Computed values

r2SCAN gives V₂PuNa₃Se₆ (C2/m) a formation energy from the elements of -1.36 eV per atom.

r2SCAN+U+rVV10 predicts that Cr₂NaRb₃Cl₉ (P-3m1) has a formation energy from the elements of -1.86 eV per atom.

r2SCAN gives c-boron nitride a formation energy from the elements of -1.32 eV per atom. Experiment gives it a formation enthalpy of -266.9 kJ/mol (powder, 298.15 K, fluorine bomb calorimetry).

r2SCAN gives Co₃LaB₂ (P6/mmm) a formation energy from the elements of -0.27 eV per atom.